Calculated properties

Q: What does HSE give for a random alloy of Mo0.743W0.257Se2 (R3m)?
A: The calculated band gap with spin-orbit coupling is 1.39 eV, the calculated least direct gap is 1.91 eV, the calculated gap bowing is 0.03 eV and the bowing with spin-orbit coupling is -0.02 eV.

Task: estimate the r2SCAN+rVV10 result for Rb2Ce2PuS6 (C2/m).
Answer: calculated band gap with spin-orbit coupling 0.00 eV

Q: What does r²SCAN give for Ba3Au4Zn2 (C2/m)?
A: The calculated band gap with spin-orbit coupling is 0.00 eV.

Q: What does r²SCAN give for AmSn(PO4)2 (C2/m)?
A: The calculated band gap with spin-orbit coupling is 0.00 eV.

Task: estimate the r²SCAN result for Sc5SnGe2 (I4/mcm).
Answer: calculated band gap with spin-orbit coupling 0.00 eV

Q: What does HSE give for Rb4LuSbCl12 (P4/mmm)?
A: The calculated band gap with spin-orbit coupling is 2.30 eV.

Task: estimate the HSE result for SrBi2As2 (R-3m).
Answer: calculated band gap with spin-orbit coupling 0.00 eV

Task: estimate the r²SCAN result for Ti2CuSb3 (P-4m2).
Answer: calculated band gap with spin-orbit coupling 0.00 eV

Task: estimate the r2SCAN+rVV10 result for AgSn2Te4 (R-3m).
Answer: calculated band gap with spin-orbit coupling 0.00 eV

Task: estimate the r²SCAN result for WPt4 (I4/m).
Answer: calculated band gap with spin-orbit coupling 0.00 eV

Q: What does r²SCAN give for Pb2InGeS5 (Cmc2_1)?
A: The calculated band gap with spin-orbit coupling is 0.00 eV.

Q: What does r2SCAN+rVV10 give for Ca2PtGa (R3m)?
A: The calculated band gap with spin-orbit coupling is 0.00 eV.

Q: What does HSE give for a random alloy of CdS0.375Te0.625 (P63mc)?
A: The calculated band gap with spin-orbit coupling is 1.30 eV, the calculated gap bowing is 1.44 eV and the bowing with spin-orbit coupling is 1.61 eV.

Q: What does r²SCAN give for TiPtZn2 (P2_1/m)?
A: The calculated band gap with spin-orbit coupling is 0.00 eV.

Task: estimate the r²SCAN result for Pb2MgReO6 (Fm-3m).
Answer: calculated band gap with spin-orbit coupling 0.00 eV

Task: estimate the r²SCAN result for PdPtAg14 (Amm2).
Answer: calculated band gap with spin-orbit coupling 0.00 eV

Q: What does r²SCAN give for SrNiIr (Imma)?
A: The calculated band gap with spin-orbit coupling is 0.00 eV.

Q: What does r²SCAN give for RuPt3 (P4/mmm)?
A: The calculated band gap with spin-orbit coupling is 0.00 eV.

Q: What does r2SCAN+rVV10 give for Sr4Te3 (R-3m)?
A: The calculated band gap with spin-orbit coupling is 0.00 eV.

Task: estimate the HSE result for a random alloy of Ga1.5Sc0.5O3 (C2/m).
Answer: calculated band gap with spin-orbit coupling 4.58 eV and calculated least direct gap 4.83 eV

Task: estimate the r²SCAN result for Cs3HfF8 (I-42m).
Answer: calculated band gap with spin-orbit coupling 0.00 eV

Task: estimate the r²SCAN result for CaBi3O7 (Pnma).
Answer: calculated band gap with spin-orbit coupling 0.00 eV

Q: What does r2SCANh give for Zn7Be24GeTe32 (P-42m)?
A: The calculated band gap with spin-orbit coupling is 1.76 eV, the density is 5.18 g/cm³ and the energy above competing phases is 34 meV/atom.

Task: estimate the HSE result for SbP (C2/m).
Answer: calculated band gap with spin-orbit coupling 0.00 eV

Q: What does r²SCAN give for Cs2URu3O12 (R-3m)?
A: The calculated band gap with spin-orbit coupling is 0.00 eV.

Q: What does r²SCAN give for Sc4Pd2AuGa (R-3m)?
A: The calculated band gap with spin-orbit coupling is 0.00 eV.

Task: estimate the r²SCAN result for Tm2Au (Pnma) (remark: 4f levels left out).
Answer: calculated band gap with spin-orbit coupling 0.00 eV

Task: estimate the HSE result for BaSr4Ti5O15 (P4/mmm).
Answer: calculated band gap with spin-orbit coupling 3.28 eV
Measurements on Ba0.2Sr0.8TiO3 (alloy, Pm-3m) find a smallest direct gap of 3.63 eV (film, optical transmission).

Q: What does r²SCAN give for HfTiCAs (P6_3mc)?
A: The calculated band gap with spin-orbit coupling is 0.00 eV.

Task: estimate the r2SCAN+rVV10 result for Ba2Sn2As2P (C2/m).
Answer: calculated band gap with spin-orbit coupling 0.00 eV

Task: estimate the r²SCAN result for Ni3Pd3Sn2 (Pmmm).
Answer: calculated band gap with spin-orbit coupling 0.00 eV

Task: estimate the r²SCAN result for HfTi2Al3 (Cmmm).
Answer: calculated band gap with spin-orbit coupling 0.00 eV